r2SCAN run on hexagonal Nb3PTe3 (P6_3/m) finished: volume = 23.7 Å³/atom
HSE06 run on trigonal LiOsWO6 (P321) finished: volume = 10.2 Å³/atom
EAM (force field) run on face-centered cubic Pt, -0.8% [110] uniaxial strain finished: volume = 15.0 Å³/atom; vs measured: unstrained Pt (Fm-3m): volume 15.08 Å³/atom (diffraction)
PBEsol run on monoclinic AlGa3PBi2Sb (Cm) finished: volume = 27.7 Å³/atom
HSE06 run on Sr3CdTa8O24 (P-31m) finished: volume = 14.1 Å³/atom
r2SCAN+U run on RbK2CoF6 (R-3m), no spin finished: volume = 17.7 Å³/atom
PBEsol run on cubic AuZnAs (F-43m) finished: volume = 19.1 Å³/atom
r2SCAN run on zinc blende ZnSe (F-43m) finished: volume = 22.5 Å³/atom; vs measured: volume 22.55 Å³/atom (diffraction)
LDA run on hexagonal MgB2, under 20 GPa finished: volume = 8.3 Å³/atom; vs measured: MgB2 (P6/mmm) at ambient pressure: volume 9.68 Å³/atom (diffraction)
PBE run on B1 HfN, under 3 GPa finished: volume = 11.5 Å³/atom; vs measured: HfN (Fm-3m) at ambient pressure: volume 11.53 Å³/atom (diffraction)
r2SCAN+rVV10 run on cubic CsNa2As (Fm-3m) finished: volume = 28.0 Å³/atom
r2SCAN run on orthorhombic Hf3Co2Ni2Si4 (Imm2) finished: volume = 13.7 Å³/atom